1. MnScTiO5 [Pbam]: r2SCAN+U magnetization M 0.00 μB/atom
2. Mg2TeO5 [Cmcm]: r2SCAN0 calculated lowest direct bandgap 5.308 eV
3. BiF4 [I41/amd]: r²SCAN Bi 6s partial density of states at the Fermi level per eV per Bi atom 0.19, Bi 6p partial density of states at the Fermi level per eV per Bi atom 0.007, F 2p partial density of states at the Fermi level per eV per F atom 0.094
4. BaPd2InSn [P4/nmm]: r²SCAN real dielectric function ε1(633 nm) -13, dielectric loss factor ε″ at 633 nm wavelength 11
5. BaPdPO6 [P312]: r²SCAN formation energy per atom -1.73 eV/atom
6. LiNpF6 [C2/m]: r2SCAN+U electric field gradient Vzz at Li 0.00 ×10²¹ V/m²
7. MgGa2TeSe3 [P1]: r2SCAN and r2SCAN+rVV10 (remark: signs depend on the cell's orientation) electronic part of the linear electro-optic coefficient r41 -3.27 pm/V, electronic part of the linear electro-optic coefficient r52 -3.24 pm/V, electronic part of the linear electro-optic coefficient r63 -3.42 pm/V, electronic part of the linear electro-optic coefficient r23 -1.03 pm/V, electronic part of the linear electro-optic coefficient r11 -0.85 pm/V, electronic part of the linear electro-optic coefficient r53 -0.68 pm/V
8. Sr2ZnGa [P2_1/m]: r²SCAN real dielectric function ε1(633 nm) -3.8, dielectric loss factor ε″ at 633 nm wavelength 9.7
9. Zr4NbGa3 [I4/mcm]: r²SCAN bulk elastic modulus 123 GPa
10. Sr5Ag2Ga [I4/mcm]: r²SCAN spin polarisation at the Fermi level 11 %
11. Sc2CuSn6 [Cmmm]: r²SCAN reflectivity at 450 nm 65 %, reflectivity at 550 nm 67 %, reflectivity at 633 nm 67 %, reflectivity at 650 nm 67 %
12. spodiosite-type Ca2(PO4)Cl, holes: HSE06+SOC thermoelectric power (TEP) at 300 K with doping of 1e+18 per cubic centimetre 696 uV/K, thermoelectric power (TEP) at 300 K with doping of 1e+19 per cubic centimetre 497 uV/K, thermoelectric power (TEP) at 300 K with doping of 1e+20 per cubic centimetre 300 uV/K, thermoelectric power (TEP) at 300 K with doping of 1e+21 per cubic centimetre 110 uV/K
13. CaBi2O4 [C2/c], N on O's site, site 8f at 0.22 0.18 0.16: r2SCAN with HSE06 band edges (+/0) defect level above the top of the valence band 1.04 eV, (+/0) defect level below the bottom of the conduction band 2.62 eV, (0/−) defect level above the top of the valence band 1.58 eV, (0/−) defect level below the bottom of the conduction band 2.09 eV
14. In4BAs2PSb2 [Cm], -1.6% (001) biaxial strain: MACE-MPA-0 (machine-learned potential) energy difference ΔE with respect to the unstrained lattice 3.155 meV/atom, mean in-plane stress σ∥ (positive = tensile) -1.139 GPa
15. LiIn2AsS2 [I-4m2]: GGA-PBEsol lowest zone-center optical phonon frequency (negative if imaginary) 51.15 1/cm
16. HgCdTe2(100) (P-4m2) [zincblende (110)] covered by YZn(100) (Pm-3m): r2SCAN+rVV10 shortest nearest-neighbor distance across the interface 2.91 Å, dipole-induced potential shift at the interface -1.15 eV
17. Ca2ZnN2 [I4/mmm]: r²SCAN cell volume per atom 15.9 Å3/atom [experiment: volume = 16.26 Å³/atom (diffraction)]
18. ThCr2Si2-type LaCo2P2 [I4/mmm], 4 GPa: MACE-MPA-0 (machine-learned potential) lowest zone-center optical phonon frequency (negative if imaginary) 115.0 1/cm
19. ZnTaO3 [P-1]: r²SCAN total (electronic + ionic) dielectric constant 26.9
20. NbAs (niobium monoarsenide) [I4_1md], (110)-plane biaxial strain: +2%, cell clamped out of plane: GGA-PBEsol (remark: without LO-TO splitting) highest phonon wavenumber at q = 0 (without LO–TO splitting) 263 1/cm [experiment: unstrained NbAs (non-centrosymmetric body-centred tetragonal (NbAs type), I41md): highest zone-centre phonon = 268.2 cm⁻¹ (single crystal, 300 K, polarized micro-Raman)]
21. AgSbS2 [Pnma]: r2SCAN+rVV10 cell volume per atom 23.2 Å3/atom [experiment: AgSbS2 (C2/c): volume = 23.17 Å³/atom (diffraction)]
22. SeI3 [C2/m]: HSE calculated Eg^dir 2.11 eV
23. Ti5Mn4Pd [P4/mmm]: r²SCAN bulk resistivity times mean free path along the axis where the product is largest 72.3 ×10⁻¹⁶ Ω m²
24. beta-BaHf(PO4)2, holes: HSE06+SOC (remark: The holes are so heavy that they may hop rather than move in bands, which the calculation assumes) peak thermoelectric power factor per relaxation time at 300 K 19 ×10¹⁰ W/(m K² s), peak thermoelectric power factor per relaxation time at 600 K 23 ×10¹⁰ W/(m K² s), peak thermoelectric power factor per relaxation time at 900 K 26 ×10¹⁰ W/(m K² s)